DFT results

[r2SCAN+rVV10 fit to orders] monoclinic RuTcI4Cl2 (space group C2/m, no. 12), transition: Néel: Weiss temperature θ from a fit to spin-configuration energies = -178 K, spin-wave bandwidth (total-energy mapping method) = 28 meV, magnon speed from a fit to the energies of magnetic configurations = 24.4 km/s
[r2SCAN+rVV10] orthorhombic CsBOS (space group Pnma, no. 62): ρ_calc = 3.43 g/cc, cohesive energy per atom = 5.03 eV/atom
[DFT (PBEsol)] B1 CaSe, 1.5 GPa: second-order elastic constant C44 = 27.58 GPa, Poisson's ratio (Voigt–Reuss–Hill average) = 0.238, speed of sound (longitudinal, polycrystalline) = 5.178 km/s, aggregate shear-wave velocity V_S = 3.036 km/s, Debye temperature Θ_D from the average sound velocity = 344.9 K
[PBEsol] HfO2: monoclinic HfO2 with 4 O added, structure 067565: net change in energy since the start = -0.50 eV
[DFT (PBEsol)] cubic ordered W0.75Mo0.25 (space group Pm-3m, no. 221): density of electronic states g(E) within roughly 0.2 eV on either side of the Fermi level = 1.245 states/eV per atom, average band velocity magnitude at E_F = 4.391 10⁵ m/s
[r2SCAN+U+rVV10] orthorhombic CsFeCl4 (space group Ama2, no. 40): site magnetic moment (max.) = 3.89 Bohr magnetons, magnetization = 0.00 T, min(E_non-FM) − E_FM = -2 meV per magnetic atom
[r2SCAN+rVV10] tetragonal Ba2NiTiO5 (space group P4/mmm, no. 123): ρ_calc = 6.21 g/cc, cohesive energy per atom = 5.92 eV/atom
[DFT-LDA] L12 NbIr3: volume = 14 Å^3/atom; vs experiment: volume 14.72 Å³/atom (diffraction)
[DFT (r2SCAN)] orthorhombic UNiSi (space group Pnma, no. 62): theoretical energy band gap = 0.0 eV
[the study of doping limits (r2SCAN, against HSE06's band edges)] Sr3GaN3 (space group P63/m): p-type dopability limit above the valence band edge = 1.01 eV, E_C − E_F at the n-type doping limit = -1.60 eV
[optB86b-vdW] rhombohedral NaNCSe (space group R3m, no. 160): volume = 21 Å^3/atom
[DFT (r2SCAN)] tetragonal Na2BeSnS4 (space group I-4, no. 82): ρ_calc = 2.79 g/cc, cohesive energy per atom = 3.67 eV/atom
[DFT (r2SCAN)] tetragonal ordered Ga0.8Al0.2P(100) surface (space group I-4m2, no. 119), 7.7 Å thick (remark: doubtful: it includes the strain energy of another functional's geometry): E_surf = 0.9 J/m²
[DFT (PBEsol)] trigonal BaGe2 (space group P-3m1, no. 164): ρ_calc = 5.815 g/cc, average distance from each atom to its closest neighbor = 2.819 Å, a-axis length = 4.217 Å, c = 5.239 Å, ⟨d⟩ from the Ba site to its 6 NNs = 3.258 Å; vs experiment: BaGe2 (orthorhombic BaSi2 type, Pnma): density 5.14 g/cm³
[DFT (PBEsol)] α-Zr2N2S, ε_biax = +1% in the (0001) plane: second-order elastic constant C13 = 97.90 GPa, second-order elastic constant C33 = 251.6 GPa, second-order elastic constant C44 = 100.3 GPa, total energy per atom referenced to zero strain = 3.021 meV atom⁻¹, direction-averaged in-plane stress σ_ip (positive for tension) = 3.381 GPa, Poisson's ratio (Voigt–Reuss–Hill average) = 0.280
[BEEF-vdW] cubic Pd3Sn (space group Pm-3m, no. 221): ρ_calc = 10.77 g/cc, DOS at the Fermi level = 0.21 per eV per atom
[DFT (r2SCAN)] hexagonal Li7Fe2N3 (space group P6/mmm, no. 191): volume = 11 Å^3/atom
[r2SCAN+rVV10] NaLaSe2 (space group R-3m): volume = 28 Å^3/atom
[DFT (r2SCAN)] LiMgGe (space group F-43m): second-highest principal plasma energy divided by the highest = 1
[MACE-MPA-0 (machine-learned potential)] tetragonal TiIrAl (space group I4mm, no. 107): lowest Γ-point phonon frequency excluding acoustic modes (imaginary reported as negative) = 121.1 cm^-1
[DFT (r2SCAN)] rhombohedral Mn3NiH6 (space group R-3m, no. 166): E_form = 0.0 eV/atom
[DFT (r2SCAN)] tetragonal Ra3PbO5 (space group I4/mcm, no. 140): theoretical energy band gap = 0.4 eV
[PBE+D3(BJ)] rock-salt MgS (space group Fm-3m, no. 225), neutral Vac_S, simulation box of 54 atoms: theoretical largest E_g near the Fermi energy = 1.262 eV, theoretical occupied-unoccupied gap = 1.262 eV
[r2SCAN+rVV10] rhombohedral AgTi3S6 (space group R-3, no. 148): ρ_calc = 3.85 g/cc, formation energy with respect to competing phases = 1 meV atom⁻¹, cohesive energy per atom = 5.00 eV/atom, DOS at the Fermi level = 0.40 per eV per atom
[DFT (r2SCAN)] rhombohedral KBe2(BO3)F2 (space group R32, no. 155): E_form = -3.0 eV/atom
[rigid-ion Morse (force field)] rhombohedral SrZn3O4 (space group R-3m, no. 166): lowest Γ-point phonon frequency excluding acoustic modes (imaginary reported as negative) = 94.73 cm^-1
[AM05] hcp Sr (space group P63/mmc): lowest Γ-point phonon frequency excluding acoustic modes (imaginary reported as negative) = 45.15 cm^-1
[r2SCAN+D3(BJ)-ATM] glaserite-type K3NaSe2O8 (space group P-3m1), Nb substituting for Se, 1 in 6: substitution energy E_sub = -3.6 eV
[r2SCAN+U] V2OBr2 (space group I4/mmm): magnetic moment = 0.0 μB per atom
[r2SCAN+U] cubic Sr2MnGeO6 (space group Fm-3m, no. 225): magnetic moment = 0.0 μB per atom
[rev-vdW-DF2] cubic diamond (C): theoretical E_g^dir = 5.622 eV; vs experiment: smallest direct gap 7.4 eV (diamond, 300 K)
[DFT (PBEsol)] V2AlC MAX phase (space group P63/mmc): a-axis length = 2.878 Å, c = 13.02 Å, ρ_calc = 5.006 g/cc, average distance from each atom to its closest neighbor = 2.177 Å, min. V–1NN distance = 1.998 Å, longest center-to-vertex distance in the V coordination polyhedron = 1.998 Å; vs experiment: a = 2.914, c = 13.141 Å (polycrystal, powder X-ray diffraction), density 4.8 g/cm³ (211 MAX phase)